Simulation summary

r2SCAN+rVV10 predicts that La3GaO6 (110) (Cmc21) has an E_vac − E_CBM (semilocal DFT) of 0.71 eV and a surface ionization potential (semilocal DFT) of 5.12 eV.

r2SCAN+rVV10 gives DyAlO3 perovskite (100) (remark: about 0.4 eV less on a face of like energy; 4f levels left out) an E_vac − E_CBM (semilocal DFT) of 0.85 eV and a surface ionization potential (semilocal DFT) of 7.21 eV.

DFT (r2SCAN) gives ScGaO3 (100) (C2/m) an E_vac − E_CBM (semilocal DFT) of 2.47 eV and a surface ionization potential (semilocal DFT) of 6.65 eV.

DFT (r2SCAN) gives CsSnI3 (100) (Pnma) (remark: about 0.4 eV more on a face of like energy) an E_vac − E_CBM (semilocal DFT) of 3.21 eV and a surface ionization potential (semilocal DFT) of 5.57 eV. Measurements on CsSnI3 (Pnma) find a surface ionisation energy of 5.63 eV (powder, He I UPS after Ar sputtering).